LaMg11Pt (C2/m)
functional: r2SCAN
B_0: 48 GPa

Li2TiTeO6 (Pnn2)
functional: r2SCAN
computed bandgap energy: 3.01 eV
lab value: band gap 3.67 eV

BaZnAsF (P4/nmm), point defect Zn_{Ba}
functional: HSE06
E(0/1−) - E_VBM: 0.87 eV
E_CBM - E(0/1−): 0.14 eV
E(1−/2−) - E_VBM: 0.99 eV
E_CBM - E(1−/2−): 0.02 eV

Hg3UBr6 (Pnnm)
functional: r2SCAN+rVV10
cell volume per atom: 35.3 Å3/atom

CsSbS2 (P21/c), (100) surface, ending in Cs over S
functional: r2SCAN+rVV10
half the trace of the surface stress tensor (tensile positive): 0.3 N/m

ZrI2Cl (Amm2)
functional: r2SCAN+rVV10
electron DOS mass m_de: 2.7 m_e
conduction-band effective DOS at room temperature: 1.1e+20 cm⁻³
gap to the next-higher conduction band: 0.21 eV
hole mass: 0.32 m_e
m_dh*: 2.3 m_e
N_V (300 K): 8.8e+19 cm⁻³

C5H9LuN2O8 (C2221)
functional: r2SCAN+rVV10
mean Bader atomic volume of nitrogen: 17.2 Å^3
mean Bader atomic volume of hydrogen: 4.5 Å^3
mean Bader atomic volume of lutetium: 11.4 Å^3
mean Bader atomic volume of carbon: 6.4 Å^3
mean Bader atomic volume of oxygen: 15.0 Å^3

InGaPSb (Pmm2), +3% [100] uniaxial strain
functional: r2SCAN
wavenumber of the lowest-lying optical phonon at the Brillouin zone centre (negative if imaginary): 35.46 1/cm